First-principles data

hybrid DFT (HSE06) predicts that Fr$_5$RbH$_2$Cl$_4$ [Cm] (dopant pair: middle) (remark: doubtful: the reference from which the result counts may be unsound) has a pairwise interaction energy ΔE$_{int}$ (positive = repulsive) of -0.065 eV.

r2SCAN shifted to the HSE06 gap predicts that La$_2$MoO$_6$ [C2/c] has a long-wavelength refractive index of 2.11, an ε$_{inf}$ of 4.47, an index of refraction at 589 nm of 2.17, a Δn(λ → ∞) of 0.075, a birefringence (λ = 589 nm) of 0.087 and an Abbe number of 25.

r2SCAN+rVV10 with HSE06 band edges gives the ZnV$_2$O$_6$(10$\bar{1}$) (C2/m)/Mg$_3$BN$_3$(10$\bar{1}$2) (P6$_3$/mmc) heterointerface a barrier height for holes going from the film to the substrate of -2.37 eV and a barrier height for electrons going from the substrate to the film of -1.37 eV.

r2SCAN+rVV10 gives Ag$_2$HgTiS$_4$ [Pmn2$_1$] a V/N of 23.0 Å^3/atom.

r2SCAN+rVV10 predicts that CaZrO$_3$(001) (Pnma) grown on BaZrO$_3$(110) (Pm$\bar{3}$m) has a work of separation W$_{sep}$ of 2.99 J m⁻², a shortest film–substrate distance of 2.09 Å and a potential step due to the interface dipole of -0.214 eV.

DFT (r2SCAN) gives Ni9SnSb2 [P4/mmm] an enthalpy of formation of -0.11 eV per atom.

r2SCAN+SOC gives CrPdP [P$\bar{6}$2m] a MAE density of 0.16 MJ/m³, a magneto-crystalline anisotropy energy E$_{MCA}$ of 0.042 meV per magnetic atom, an anisotropy field of 0.46 T, a magnetic hardness parameter κ of 0.51, a theoretical (BH)_max of 150 kJ/m³ and a μ₀M_spin of 0.87 T.

PBEsol+DMFT predicts that K$_2$MoF$_5$ [P4/mmm] (remark: not the ground state) has a largest long-lived d-shell local moment in the paramagnetic state of 2.849 Bohr magnetons and an instantaneous d-shell moment (maximum over sites) of 2.934 Bohr magnetons.

HSE06+BSE gives ScAl$_6$BN$_8$ [P3m1] a binding energy E$_b$ of the lowest-energy direct exciton of 0.514 eV, an E$_X$ (lowest bright state) of 3.665 eV and a n$_{BSE}$(589 nm) of 2.354.

r2SCAN+SOC predicts that Hf$_3$Pd$_4$As$_4$ [Pm] (remark: The undoped crystal's own electrons and holes change the coefficient by 10 μV/K or more up to 10²⁰ per cm³ at 300 K, up to 10²⁰ at 600 K and up to 10²¹ at 900 K, and the second set's often at heavier doping and lower temperature too. Those values, of which some even have their sign reversed, hang on the overlap, and on giving electrons and holes the same relaxation time. r2SCAN can close a real gap. HSE06 gives these bands no gap) has a thermopower S (undoped, best-conducting direction, 300 K) of -26 uV/K, a thermopower S (undoped, best-conducting direction, 600 K) of -5 uV/K, a thermopower S (undoped, best-conducting direction, 900 K) of 12 uV/K, an intrinsic Seebeck coefficient along the second most conductive axis at 300 K of 2 uV/K, an intrinsic Seebeck coefficient along the second most conductive axis at 600 K of 8 uV/K and an intrinsic Seebeck coefficient along the second most conductive axis at 900 K of 2 uV/K.

DFT (r2SCAN) gives phenakite-type LiZnPO$_4$ an ab-plane hole mass of 9.3 m_0 and a c-axis hole effective mass of 22 m_0.

DFT (r2SCAN) gives AgSb(PO$_4$)$_2$ [P$\bar{3}$] a bulk/shear modulus ratio of 1.47, a longitudinal sound velocity of 4.07 km/s, a shear wave velocity of 2.43 km/s, a Debye sound velocity v$_D$ of 2.69 km/s, a θ$_{Debye}$ of 344 K and a theoretical minimum κ$_L$ of 0.92 W m⁻¹ K⁻¹.

DFT (r2SCAN) gives NbMn$_2$P$_{12}$ [C2/c] a density of 4.25 g/cm^3, an energy relative to competing phases of -8 meV atom⁻¹ and a cohesive energy per atom of 3.96 eV per atom.

BLYP predicts that corundum-type Mg$_4$Ta$_2$O$_9$ has a V/N of 11.3 Å^3/atom. Experiment gives it a volume of 10.82 Å³/atom (diffraction).

DFT (r2SCAN) gives PdSbO$_4$ [Cmmm] a magnitude of the spin contribution to the palladium magnetic moment in the presence of SOC of 0.48 Bohr magnetons.

DFT (r2SCAN) gives PtS$_2$ [Fd$\bar{3}$m] a V/N of 20.8 Å^3/atom. Measurements on PtS2 (P-3m1) find a volume of 18.26 Å³/atom (diffraction).

r2SCAN+rVV10 predicts that ZnAlSbSe [R3m] has a calculated E$_{gap}$ of 0.56 eV.

DFT (r2SCAN) predicts that Hf$_2$ZrRu [P4/mmm] has a perceptual lightness L* of 78, a CIE a* of 2, a CIE b* of 2 and a CIELAB chroma of 3.

DFT (r2SCAN) gives a dilute Si solute in NaCl-type MnN (remark: it replaces Mn) a ΔH$_{soln}$ (at solute saturation) of 1.75 eV and a relaxation volume ΔV$_{rel}$ of -0.6 Å³ per solute atom.

DFT (r2SCAN) gives Mg5Pd6Si [Cmmm] a worst-axis ρ$_{0λ}$ of 11.5 ×10⁻¹⁶ Ω m².

hybrid DFT (HSE06) gives germanium replacing silicon paired with hafnium replacing silicon in α-quartz SiO$_2$ a binding energy of the complex (positive if bound) for ($\mathrm{Ge_{Si}}$-$\mathrm{Hf_{Si}}$)$^{×}$ from $\mathrm{Ge_{Si}}^{×}$ + $\mathrm{Hf_{Si}}^{×}$ of -0.06 eV.

DFT-PBEsol gives BaPtSe [P6$_3$/mmc] (remark: without LO-TO splitting) a highest phonon wavenumber at q = 0 (without LO–TO splitting) of 127 cm⁻¹.

DFT (r2SCAN) gives Sr4MgGa2 [R-3m] a mean Bader effective charge Q$_B$ of Sr of 1.19 e, a mean Bader effective charge Q$_B$ of Mg of -0.23 e and a mean Bader effective charge Q$_B$ of Ga of -2.26 e.

hybrid DFT (HSE06) gives Au$_3$Zn$_2$Al [Cmmm] (at 5 gigapascals) a lowest zone-center optical phonon frequency (negative if imaginary) of 18.25 cm⁻¹.

r2SCAN+SOC gives AlGeS [R-3m] (remark: The undoped crystal's own electrons and holes change the coefficient by 10 μV/K or more up to 10¹⁸ per cm³ at 600 K and up to 10¹⁹ at 900 K, and the second set's often at heavier doping and lower temperature too. Those values hang on the gap, and on giving electrons and holes the same relaxation time. r2SCAN usually makes a gap too narrow. HSE06 gives these bands a gap of 0.78 eV) an electrical conductivity per relaxation time σ/τ of the undoped material at 300 K of 0.00022 ×10¹⁸ per Ω m s, an electrical conductivity per relaxation time σ/τ of the undoped material at 600 K of 0.069 ×10¹⁸ per Ω m s and an electrical conductivity per relaxation time σ/τ of the undoped material at 900 K of 0.59 ×10¹⁸ per Ω m s.

DD-r2SCANH gives PNBrCl [Cm] (SL with (m, n) = (2, 2)) a calculated E$_{gap}$ of 6.77 eV.

DFT-PBEsol gives the ordered PbS$_{0.2}$Te$_{0.8}$ (100) surface [C2/m] (12.9 Å slab) a calculated E$_{gap}$ of 0.89 eV.

DFT (r2SCAN) predicts that LaCu$_2$Sn$_2$ [P2$_1$/m] has a worst-axis ρ$_{0λ}$ of 25.1 ×10⁻¹⁶ Ω m².

r2SCAN with HSE06 band edges gives niobium replacing tungsten in Ag$_6$W$_3$O$_8$(TeO$_3$)$_4$ [C2/c] (Wyckoff position 8f (0.16, 0.31, 0.34)) (remark: further charges may be stable) a zero-phonon energy for electron capture at a centre of charge 0 of 2.87 eV, a lattice relaxation energy for electron capture by the 0 charge state of 0.70 eV, an average phonon energy for electron capture in charge state 0 of 58 meV, a classical NMP barrier (e⁻ capture, initial charge state 0) of 1.69 eV, a peak emission energy E$_{em}$ for electron capture at charge 0 (if radiative) of 2.17 eV and an emission FWHM at 300 K for electron capture in charge state 0 of 0.53 eV.

DFT (r2SCAN) predicts that Na4UO2(CO3)3 [P-3c1] has a ΔE$_{hull}$ of 0.0 meV atom⁻¹, a cohesive energy per atom of 5.52 eV per atom, a density of 3.74 g/cm^3 and a formation energy with SOC of -2.169 eV per atom. In the lab, Na4UO2(CO3)3 (čejkaite) shows a density of 3.766 g/cm³ (X-ray density).

hybrid DFT (HSE06) gives the (110) face of lutetium aluminum garnet (Lu$_3$Al$_5$O$_{12}$) (terminated by a half layer of Al, with O beneath, from the bulk band edges) a surface electron affinity χ of 1.60 eV.

HISS predicts that the ordered Ga$_{0.5}$Al$_{1.5}$NP (11$\bar{2}$0) surface [P3m1] (3.5 Å slab) has a surface electron affinity χ of 2.77 eV.